r2SCAN with HSE06 band edges predicts that Ti_{Ta} in Bi3TaO7 (space group P-1, no. 2) (site at 0 0 0, multiplicity 1, Wyckoff letter a) has an E(-/2-) - E_VBM of 3.25 eV and an E_CBM - E(-/2-) of 0.48 eV.

r2SCAN gives Ga6As3P2Sb (space group Cm, no. 8) (+2% [001] uniaxial strain) a theoretical smallest direct gap of 0.569 eV.

PBEsol gives InTe (indium(II) telluride) (space group I4/mcm, no. 140) a length of lattice vector a of 8.306 angstrom and a unit-cell edge length c of 7.078 angstrom. In experiments on it, a = 8.444, c = 7.136 Å.

r2SCAN gives Ca2Pt2As (space group Immm, no. 71) a density of states at the Fermi level of 0.16 per eV per atom.

r2SCAN+rVV10 predicts that C22H20N2O3 (space group P1, no. 1) has an average QTAIM atomic volume of C of 10.5 Å³, an average QTAIM atomic volume of H of 6.6 Å³, an average QTAIM atomic volume of O of 15.7 Å³ and an average QTAIM atomic volume of N of 8.5 Å³.

r2SCAN predicts that CrB-type nickel monoboride has an average partial charge on nickel by Bader partitioning of 0.27 e and an average partial charge on boron by Bader partitioning of -0.27 e.

PET-OMAD-S (machine-learned potential) gives Cd4MgSTe4 (space group R3m, no. 160) a formation energy from the elements of -0.5 eV per atom.

r2SCAN gives Ta3Mo2Au (space group P4/mmm, no. 123) a cell volume per atom of 17 Å3/atom.